- C9H5FNO2 (P21/c, Z = 4, 293 K, diffraction): volume of the conventional unit cell (experimental) 749.2 Å³, or 10.41 Å³ per atom
- BH3NF3 (Pbca, 64 atoms per cell, diffraction): volume of the conventional unit cell (experimental) 620.6 Å³, or 9.70 Å³ per atom
- La11Ni4Ge6 (C2/m, 42 atoms per cell, diffraction): volume of the conventional unit cell (experimental) 1114 Å³, or 26.52 Å³ per atom
- C15H11 (P-1, Z = 2, 100 K, diffraction): volume of the conventional unit cell (experimental) 505.6 Å³, or 9.72 Å³ per atom
- V3Sb (A15, Pm-3n, 8 atoms per cell): volume of the conventional unit cell (experimental) 120.9 Å³, or 15.12 Å³ per atom
- VSe2 (1T trigonal, P-3m1, 3 atoms per cell, powder X-ray diffraction): volume of the conventional unit cell (experimental) 59.54 Å³, or 19.85 Å³ per atom
- Co2Gd (Fd-3m, Z = 8, powder, 295 K, X-ray diffraction): volume of the conventional unit cell (experimental) 382.1 Å³, or 15.92 Å³ per atom
- SrFe12O19 (M-type hexagonal, P63/mmc, 64 atoms per cell, powder, 298 K, heated at 650 C, alpha-Fe2O3 also present, X-ray diffraction): volume of the conventional unit cell (experimental) 690.8 Å³, or 10.79 Å³ per atom
- Sr3GaN3 (P63/m, 14 atoms per cell, 235 K, diffraction): volume of the conventional unit cell (experimental) 269.5 Å³, or 19.25 Å³ per atom
- Tl2Ba2CaCu2O8 (2212, tetragonal, I4/mmm, Z = 2): volume of the conventional unit cell (experimental) 438 Å³, or 14.60 Å³ per atom
- MnGeRu2 (Fm-3m, 16 atoms per cell, powder): volume of the conventional unit cell (experimental) 214.4 Å³, or 13.40 Å³ per atom
- ThB6 (cubic, Pm-3m, Z = 1): volume of the conventional unit cell (experimental) 69.58 Å³, or 9.94 Å³ per atom